SnCa2O4 (space group Imma, No. 74) by GW (G0W0@r2SCAN) => calculated bandgap energy 4.4 eV [lab value: SnCa2O4 (Pbam): band gap = 5.05 eV]
Zn2CdMg2S5 (space group I-4m2, No. 119) by HSE06 => calculated bandgap energy 3.4 eV
ZrCu4Si2 (space group P42/mnm) by r²SCAN => calculated bandgap energy 0.0 eV
RbMnI2Cl (space group P4/mmm) by HSE06 => calculated bandgap energy 3.3 eV
AlGa2N3 (space group I-4m2, No. 119), at a pressure of 10 GPa by TASK => calculated bandgap energy 3.9 eV [lab value: AlGa2N3 (alloy, P63mc): band gap = 4.09 eV (film, photoluminescence peak)]
La3CoSi2 (space group Pnma) by HSE06 => calculated bandgap energy 0.0 eV
FeYC (space group P4/nmm, No. 129) by HSE06 => calculated bandgap energy 0.0 eV
ZnCdTl2F6 (space group P4/mmm, No. 123), at a pressure of 6 GPa by PBEsol => calculated bandgap energy 3.4 eV
LiBa4U3O12 (space group Im-3m) by HSE06 => calculated bandgap energy 3.8 eV
Tc3ReO (space group P-3m1, No. 164) by r²SCAN => calculated bandgap energy 0.0 eV
VSe5 (space group Cmcm, No. 63) by r2SCAN+rVV10 => calculated bandgap energy 0.0 eV
1T'-MoTe2 by r2SCAN+rVV10 => calculated bandgap energy 0.0 eV [lab value: MoTe2 (P21/m): band gap = 0.01 eV (film, 1 layer, Arrhenius fit of resistance near charge neutrality)]
Ti2IrB2 (space group P4/mbm) by vdW-DF-cx => calculated bandgap energy 0.0 eV
PtS2 (space group R-3m), sheet, 2 layers by HSE06+D3 => calculated bandgap energy 2.2 eV [lab value: PtS2 (1T layered, P-3m1): band gap = 1.03 eV (few layers, film, 3.8 nm, 77 K, STS)]
Be22CuBSe24 (space group P-42m, No. 111) by HSE06 => calculated bandgap energy 3.0 eV
Cu2Y2Sr2O7 (space group Ima2, No. 46) by HSE06 => calculated bandgap energy 2.9 eV
ScAlCO (space group R-3m) by RS-DDH => calculated bandgap energy 1.2 eV
AgGeH2F8 (space group P-1) by HSE06 => calculated bandgap energy 3.1 eV
MnScTiO5 (space group P-1) by r2SCAN+U => calculated bandgap energy 1.6 eV
AgCaP3O9 (space group P-1, No. 2) by r²SCAN => calculated bandgap energy 3.7 eV
cubic TiPbO3 (space group Pm-3m, No. 221) by GW (G0W0@PBE) => calculated bandgap energy 3.1 eV
CrS2 (space group R3m, No. 160), isolated sheet, 3 layers thick by HISS => calculated bandgap energy 1.0 eV
VInO4-V, (001) in-plane biaxial strain of +2.4%, no out-of-plane cell relaxation by HSE06 => calculated bandgap energy 3.0 eV
Cd4MgS2Se3 (space group R3m, No. 160) by r2SCAN+D4 => calculated bandgap energy 1.3 eV